| formula | space group | system | measured | theory | remark | result |
|---|---|---|---|---|---|---|
| beta-PtO2 | Pnnm | - | - | DFT (r2SCAN) | - | high-frequency dielectric constant 13.7; lattice contribution to the static dielectric constant 1.35; refractive index 3.70; birefringence 0.121; below-gap reflectance 0.330; electronic part of the polarisability (αel) 6.21 Å³ per formula unit |
| BAsH5Br | Cmc21 | - | - | rev-vdW-DF2 | - | median optical transition energy 7.945 eV |
| ordered In1.5Al0.5O3 | P-6m2 | - | - | MACE-MPA-0 (machine-learned potential) | - | lowest zone-centre optic mode frequency (negative when imaginary) 77.27 1/cm |
| Ca2Ni3IrGa4 | P-4m2 | - | - | DFT (r2SCAN) | - | (ρλ)_max (worst transport axis) 21.7 ×10⁻¹⁶ Ω m² |
| PrNi | Cmcm | - | volume 22.06 Å³/atom (diffraction) | DFT (r2SCAN) | - | volume per atom 22.3 Å³ per atom |
| BaGa2O4 | Cmc21 | (130) surface, ending in O (out of GaO) over Ga (out of GaO) and Ba | - | DFT (r2SCAN) | - | offset of occupied surface levels above the VB edge 0.31 eV; offset of the empty surface band minimum below the bulk CBM 0.14 eV; mean in-plane tensile surface stress 0.1 N/m |
| ZrNbCu2Sn4 | P4mm | - | - | DFT (r2SCAN) | - | Zr-site Vzz -1.84 ×10²¹ V/m²; asymmetry parameter of the electric field gradient at Zr 0.00; Zr quadrupolar coupling magnitude 7.81 MHz; highest NQR transition frequency for Zr 2.34 MHz; Nb-site Vzz -5.57 ×10²¹ V/m²; asymmetry parameter of the electric field gradient at Nb 0.00 |
| amorphous 37.9Ta2O5-62.1HfO2 (mol%) | - | - | - | r2SCAN+rVV10 | a learned potential made the glass; this method failed its lab check; its conductivities tend to be low | Allen-Feldman thermal conductivity at 300 K 0.724 W/(m K); α(300 K) 0.309 mm²/s |